Nb2VW3 [P4/mmm]; MACE-MPA-0 (machine-learned potential); B0 272 GPa
FeGaO3 [P63/mmc]; r2SCAN+U; B0 201 GPa; vs observed: FeGaO3 (R3c): bulk modulus 223 GPa (powder, synchrotron X-ray diffraction in a diamond anvil cell)
Ga2(TeO3)3·3H2O [R3c]; DFT-r2SCAN; B0 50 GPa
CaSn5 [P6/mmm]; DFT-r2SCAN; B0 48 GPa
Al3Co2PdZr3 [P-62m]; PET-OMat-S (machine-learned potential); B0 134 GPa
Mn3CoSi4 [R3]; DFT-r2SCAN; B0 186 GPa
CaNaP [F-43m]; r2SCAN+rVV10; B0 41 GPa
N3Ta2V [Cm]; DFT-PBEsol; B0 355 GPa
Al3As2GaP2 [I4/mmm]; GFN1-xTB (tight binding); B0 85 GPa
BeF4KLi [P63]; DFT-r2SCAN; B0 38 GPa
GaLa3Se2 [Immm]; r2SCAN+rVV10; B0 65 GPa
Au4In2La3 [C2/m]; DFT-r2SCAN; B0 76 GPa
GeTe [R-3m]; r2SCAN+rVV10; B0 28 GPa; vs observed: GeTe (R3m): bulk modulus 36.7 GPa (resonant ultrasound spectroscopy at room temperature)
Ca4MgAu5 [P4/mmm]; DFT-r2SCAN; B0 61 GPa
PrSc3(BO3)4 [C2/c]; DFT-r2SCAN; B0 158 GPa
F2Sr [Pnma]; DFT-r2SCAN; B0 74 GPa; vs observed: bulk modulus 74 GPa (powder, diamond-anvil X-ray diffraction)
InGaAs2 [Pna21]; r2SCAN+rVV10; B0 67 GPa
Au2P2Pb [Cmcm]; DFT-r2SCAN; B0 92 GPa
Ni2Se2Y7 [Imm2]; DFT-r2SCAN; B0 64 GPa
ZrPdIn5 [P4/mmm]; PET-MAD-S 1.6 (machine-learned potential); B0 70 GPa
As2Ba4O [I4mm]; DFT-r2SCAN; B0 40 GPa
Al17La2 [R-3m]; DFT-r2SCAN; B0 81 GPa
AuBa6Pd3 [P21/m]; DFT-r2SCAN; B0 21 GPa
Ba2MoO8W [I-4]; DFT-r2SCAN; B0 64 GPa
Cu2Lu5Pt8Sb8Sn2Y5 [I-4]; DFT-r2SCAN; B0 104 GPa
Cd2HgS2Te [Cm]; DFT-PBEsol; B0 53 GPa
Ni2V [Cmcm]; DFT-PBEsol; B0 232 GPa
Ba2MgIn2P4 [C2/m]; r2SCAN+rVV10; B0 51 GPa
AsCuNiS2 [Cmc21]; DFT-r2SCAN; B0 107 GPa
Ga3Ni4Ta [R-3m]; DFT-r2SCAN; B0 186 GPa
NiS6Ta2 [C2/m]; r2SCAN+rVV10; B0 48 GPa
Ba6S8Zr [Fm-3m]; DFT-PBEsol; B0 45 GPa